Calculated properties

When a (11-23)-oriented MgScAlO₄ surface (R3m) is calculated with r2SCAN, the E_surf is 1.69 J/m².
We ran r2SCAN on sinhalite (MgAlBO₄) and found that its average on-site force constant of Mg is 183 N/m, its average on-site force constant of Al is 367 N/m, its average on-site force constant of B is 487 N/m and its average on-site force constant of O is 332 N/m.
We ran r2SCAN on CuCoSiS₄ (Imma) and found that its average volume of copper atoms by Bader partitioning is 13.3 Å^3, its average volume of cobalt atoms by Bader partitioning is 9.2 Å^3, its average volume of silicon atoms by Bader partitioning is 5.6 Å^3 and its average volume of sulfur atoms by Bader partitioning is 20.2 Å^3.
When CaAgP (P4/nmm) is calculated with r2SCAN, the electron effective mass m* is 0.64 mₑ.
We ran r2SCAN on RbOH·H₂O (Cmc2₁) and found that its elastic shear modulus is 11.2 GPa, its Young modulus is 29.2 GPa, its Poisson's ratio ν is 0.31, its mass per unit volume is 2.91 g cm⁻³, its B is 24.0 GPa and its universal anisotropy index (5G_V/GR + KV/KR − 6) is 2.2.
When CoOs(NH₃)₆(SCN)₆ (P-1) is calculated with r²SCAN+rVV10 shifted to the HSE06 gap, the 589 nm refractive index along an indicatrix axis inclined at 58° to b is 1.89, the index of refraction at 589 nm along a principal axis tilted 32° from a is 2.13 and the refractive index at 589 nm at 29° to the c axis is 2.21.
When Ag₂Ga₅Al₅ (C2/m) is calculated with r2SCAN, the Al 3p orbital occupancy per atom is 2.0 and the DOS-weighted average of E − EF over occupied Al 3p states is -4.50 eV.
When cubic BaO(100) covered by cubic HfN(100) is calculated with r²SCAN+rVV10 (remark: this method failed a lab check: work of separation), the ideal work of separation is 1.06 J/m².
When Zr₂TaFe₆ (R-3m) is calculated with r²SCAN+DMFT at 600 K with a fixed double counting, the magnetic-ion share of the DMFT DOS at the gap edge where that share is smaller (0 if gapless or if a wide band sets the gap) is 0.00 %.
When PbIn2O5 (Cmcm) is calculated with r²SCAN shifted to the HSE06 gap, the computed E_onset − Eg is 0.75 eV, the absorption threshold for vertical transitions at α = 10 μm⁻¹ is 2.99 eV, the α at 589 nm (direct transitions only) is 0.25 per μm and the ideal solar cell efficiency for a 0.5 μm thick absorber with direct absorption only is 12.4 %.
We ran r2SCAN on TaCr₂Si₆ (C222) and found that its average volume of tantalum atoms by Bader partitioning is 13.2 Å^3, its average volume of chromium atoms by Bader partitioning is 10.3 Å^3 and its average volume of silicon atoms by Bader partitioning is 13.4 Å^3.
When Cs3KCu2F9 (P-3m1) is calculated with HSE06, the computed minimum vertical gap between the valence and conduction bands is 0.92 eV.
We ran r²SCAN+rVV10 on CsMgRuCl₆ (P312) and found that its net magnetic moment μ is 0.00 μB per atom.
When Al2AsSb (Pmn21) (at 6 GPa) is calculated with r2SCAN, the computed bandgap energy is 1.02 eV.
When vanadium at the Hf position in CdI2-type hafnium disulfide is calculated with r²SCAN+rVV10 with HSE06 band edges, the N_unpaired (q = +1) is 0.00, the N_unpaired (q = 0) is 1, the N_unpaired (q = -1) is 2 and the N_unpaired (q = -2) is 3.
We ran HSE06 on Ag₂BiGaS₄ (Pmn2₁) and found that its computed minimum vertical gap between the valence and conduction bands is 2.19 eV, its computed band gap including spin-orbit coupling is 1.63 eV and its computed SOC-corrected minimum direct gap is 1.82 eV.
We ran r²SCAN+rVV10 on Te₄₃Si₃₇Sb₂₀ glass (remark: a learned potential made the glass) and found that its harmonic lattice specific heat CV at 500 K is 0.269 J/g·K and its harmonic lattice specific heat CV at 600 K is 0.272 J/g·K.
We ran r2SCAN on Sc₇Pt₂Se₂ (Imm2) and found that its Sc 3d orbital occupancy per atom is 1.9, its DOS-weighted average of E − EF over occupied Sc 3d states is -1.98 eV, its Pt 5d orbital occupancy per atom is 8.9, its DOS-weighted average of E − EF over occupied Pt 5d states is -4.00 eV, its Se 4p orbital occupancy per atom is 4.8 and its DOS-weighted average of E − EF over occupied Se 4p states is -4.92 eV.
We ran LDA on TiP-type zirconium monoarsenide (under an applied pressure of 10 GPa) and found that its computed bandgap energy is 0.00 eV. In the lab, ZrAs (P63/mmc) at ambient pressure shows a band gap of 0 eV (metallic, no gap).
We ran r2SCAN on the (110) surface plane of barium tetraborate (BaB₄O₇) (Pmn2₁) and found that its E_surf is 0.92 J/m².
We ran r2SCAN on CsPbAsO₄ (P2₁/m) and found that its computed SOC-corrected minimum direct gap is 3.81 eV.
When CoRhAl (P3m1) is calculated with PET-OMat-S (machine-learned potential), the B0 is 162 GPa.
We ran LDA on BeCu₂ZrS₄ (I-42m) (remark: doubtful) and found that its hole conductivity effective mass (directional harmonic mean) is 0.857 mₑ.
When Ti at the Si position in 4H-silicon carbide (P6₃mc) (2a (0, 0, 0)) is calculated with HSE06, the (0/1−) charge transition level above the VBM is 2.95 eV and the (0/1−) charge transition level below the CBM is 0.19 eV. Experimentally, SiC (4H, P63mc) has a defect level below the conduction band of 0.16 eV (for Ti, acceptor) and a defect level below the conduction band of 0.17 eV (for Ti, acceptor, deeper of two Ti levels).
When RbC4N5 (P21/c) is calculated with r2SCAN, the me* along b is 5.0 mₑ and the electron effective mass me* along the c direction is 7.0 mₑ.
We ran LDA on C49 zirconium disilicide and found that its min. optical phonon freq. at Γ (imag. as negative) is 159.1 cm^-1.
When CdGa₂SiO₆ (C2/c) is calculated with r2SCAN, the E above hull is 77 meV/atom, the energy of cohesion is 5.00 eV per atom and the mass per unit volume is 5.08 g cm⁻³.
We ran r2SCAN on a dilute Sc solute in C40 tantalum disilicide (remark: it replaces Ta; with a chemical potential of -1.38 eV for the replaced atom) and found that its heat of solution ΔH_sol from the pure element is -1.10 eV.
We ran r2SCAN on Mg on In's site next to interstitial F in bixbyite In2O3 (Ia-3) (remark: Mg_In–F_i(0) can rearrange into a lower defect; Mg_In–F_i can rearrange into a lower defect; F_i can rearrange into a lower defect) and found that its pair binding energy (Mg(In)× + Fᵢ× -> (Mg(In)-Fᵢ)×, positive if bound) is 1.38 eV.
When In₂BNP₂ (Cm) (uniaxial strain ε = -2.25% along [001]) is calculated with r2SCAN, the min. optical phonon freq. at Γ (imag. as negative) is 79.49 cm^-1.
When Mn₃OF₅ (P1) is calculated with r²SCAN+U, the Mn 3d contribution to N(EF) in states per eV per Mn atom is 0.31, the O 2p contribution to N(EF) in states per eV per O atom is 0.52 and the F 2p contribution to N(EF) in states per eV per F atom is 0.048.
We ran r²SCAN+rVV10 on K₂SmBiSe₄ (P2/m) and found that its NN Sm–Se separation is 2.93 Å, its NN Bi–Se separation is 2.95 Å and its NN K–Se separation is 3.27 Å.